| composition | conventional cell volume [Å³], measured |
|---|---|
| BaCO3 (Pnma, 20 atoms per cell, 298 K, diffraction) | 305 |
| Rb4U5Cl2O16 (P21/c, Z = 2, 296 K, diffraction) | 1010 |
| CrB4 (Pnnm, Z = 2, single crystal, single-crystal X-ray diffraction) | 75 |
| Hg2Cl2 (calomel, tetragonal, I4/mmm, 8 atoms per cell) | 219 |
| NiSb2O4 (schafarzikite type, P42/mbc, Z = 4) | 414 |
| VBr2 (CdI2 type, P-3m1, Z = 1, 298 K) | 77 |
| CoSb3 (skutterudite, Im-3, 32 atoms per cell, powder X-ray diffraction reference card) | 737 |
| SrP2H4O6 (P-1, Z = 2, diffraction) | 305 |
| Al3Li (δ' (L1_2), Pm-3m, Z = 1, precipitate in Al-Li alloys) | 64 |
| C8H8Br2CoN2S2 (C2/c, 92 atoms per cell, 293 K, diffraction) | 1250 |
| K2S3 (Cmc21, Z = 4, diffraction) | 542 |
| AlTlF4 (I4/mcm, 24 atoms per cell, diffraction) | 339 |
| VF4 (P21/c, Z = 2, diffraction) | 128 |
| CsNb2BiO7 (Pmc21, Z = 2, 295 K, powder neutron diffraction) | 339 |
| LaOI (PbFCl type, P4/nmm, 6 atoms per cell) | 157 |
| BaGaBO3F2 (P63/m, 16 atoms per cell, single crystal, single-crystal X-ray diffraction) | 201 |